{"formula": "c-BN", "xc": "PET-OMAD-S (machine-learned potential)", "mean linear thermal expansion coefficient at 300 K [10⁻⁶/K]": 1.788, "mean Grüneisen parameter at 300 K": 0.808, "heat capacity at constant pressure at 300 K [J/(mol K)]": 17.086, "entropy at 298.15 K [J/(mol K)]": 7.214, "measured": "linear thermal expansion coefficient 3.5 10⁻⁶/K (cubic (zincblende), 273 to 673 K, approximate), heat capacity 15 J/(mol K) (zinc blende, 300 K, approximate); BN (phase not stated): standard entropy 14.8 J/(mol K) (298 K)"}
{"formula": "AlB2P3", "sg": "Imm2, No. 44", "xc": "PET-OMAD-S (machine-learned potential)", "mean linear thermal expansion coefficient at 300 K [10⁻⁶/K]": 4.793, "mean Grüneisen parameter at 300 K": 0.898, "heat capacity at constant pressure at 300 K [J/(mol K)]": 103.80, "entropy at 298.15 K [J/(mol K)]": 84.18}
{"formula": "rock-salt RbF", "sg": "Fm-3m", "xc": "DFT-PBE", "mean linear thermal expansion coefficient at 300 K [10⁻⁶/K]": 37.81, "mean Grüneisen parameter at 300 K": 1.682, "heat capacity at constant pressure at 300 K [J/(mol K)]": 51.06, "entropy at 298.15 K [J/(mol K)]": 83.34, "measured": "linear thermal expansion coefficient 34 10⁻⁶/K (NaCl structure, 298 K, dilatometer), Grüneisen parameter 1.37 (NaCl structure, 298 K, thermal expansion data), heat capacity 12.6 cal/(mol K) (298 K), standard entropy 77.7 J/(mol K) (298 K)"}
{"formula": "SnSi7", "sg": "P-43m", "xc": "PET-OMAD-S (machine-learned potential)", "mean linear thermal expansion coefficient at 300 K [10⁻⁶/K]": 2.459, "mean Grüneisen parameter at 300 K": 0.366, "heat capacity at constant pressure at 300 K [J/(mol K)]": 166.56, "entropy at 298.15 K [J/(mol K)]": 186.72}
{"formula": "Al2OsCo", "sg": "P4/mmm, No. 123", "xc": "DFT-PBEsol", "mean linear thermal expansion coefficient at 300 K [10⁻⁶/K]": 7.836, "mean Grüneisen parameter at 300 K": 1.761, "heat capacity at constant pressure at 300 K [J/(mol K)]": 90.56, "entropy at 298.15 K [J/(mol K)]": 100.40}
{"formula": "CsCl-type LaHg", "sg": "Pm-3m", "xc": "DFT-PBEsol", "mean linear thermal expansion coefficient at 300 K [10⁻⁶/K]": 12.62, "mean Grüneisen parameter at 300 K": 1.478, "heat capacity at constant pressure at 300 K [J/(mol K)]": 51.96, "entropy at 298.15 K [J/(mol K)]": 114.68}
{"formula": "cubic NbC", "xc": "PET-OMAD-S (machine-learned potential)", "mean linear thermal expansion coefficient at 300 K [10⁻⁶/K]": 8.584, "mean Grüneisen parameter at 300 K": 2.397, "heat capacity at constant pressure at 300 K [J/(mol K)]": 38.46, "entropy at 298.15 K [J/(mol K)]": 40.48, "measured": "linear thermal expansion coefficient 7.02 10⁻⁶/K, heat capacity 36.23 J/(mol K) (single crystal, 298 K), standard entropy 35.1 J/(mol K) (298 K)"}
{"formula": "NbZr3C4", "sg": "Pm-3m, No. 221", "xc": "DFT-PBEsol", "mean linear thermal expansion coefficient at 300 K [10⁻⁶/K]": 6.136, "mean Grüneisen parameter at 300 K": 1.843, "heat capacity at constant pressure at 300 K [J/(mol K)]": 152.72, "entropy at 298.15 K [J/(mol K)]": 136.40}
{"formula": "B4AsN3", "sg": "P-43m, No. 215", "xc": "DFT-PBEsol", "mean linear thermal expansion coefficient at 300 K [10⁻⁶/K]": 3.895, "mean Grüneisen parameter at 300 K": 1.148, "heat capacity at constant pressure at 300 K [J/(mol K)]": 101.76, "entropy at 298.15 K [J/(mol K)]": 60.256}
{"formula": "ZnTe", "sg": "F-43m, No. 216", "xc": "DFT-PBEsol", "mean linear thermal expansion coefficient at 300 K [10⁻⁶/K]": 7.832, "mean Grüneisen parameter at 300 K": 0.833, "heat capacity at constant pressure at 300 K [J/(mol K)]": 48.36, "entropy at 298.15 K [J/(mol K)]": 81.98, "measured": "linear thermal expansion coefficient 8.29 10⁻⁶/K (cubic, 300 K), Grüneisen parameter 0.07 (zincblende, low-temperature limit, from thermal expansion), heat capacity 49.7 J/(mol K) (298 K, experimental value from handbooks), standard entropy 79 J/(mol K) (zincblende, 298 K)"}
{"formula": "rock salt KBr", "sg": "Fm-3m, No. 225", "xc": "PET-OMAD-S (machine-learned potential)", "mean linear thermal expansion coefficient at 300 K [10⁻⁶/K]": 42.17, "mean Grüneisen parameter at 300 K": 1.627, "heat capacity at constant pressure at 300 K [J/(mol K)]": 52.12, "entropy at 298.15 K [J/(mol K)]": 97.70, "measured": "linear thermal expansion coefficient 41 10⁻⁶/K (cubic, single crystal), Grüneisen parameter 1.43 (adiabatic decompression), heat capacity 52.4 J/(mol K) (300 K), standard entropy 97 J/(mol K) (298 K)"}
{"formula": "GaBP2", "sg": "P-4m2, No. 115", "xc": "DFT-PBEsol", "mean linear thermal expansion coefficient at 300 K [10⁻⁶/K]": 4.312, "mean Grüneisen parameter at 300 K": 0.739, "heat capacity at constant pressure at 300 K [J/(mol K)]": 76.64, "entropy at 298.15 K [J/(mol K)]": 73.24}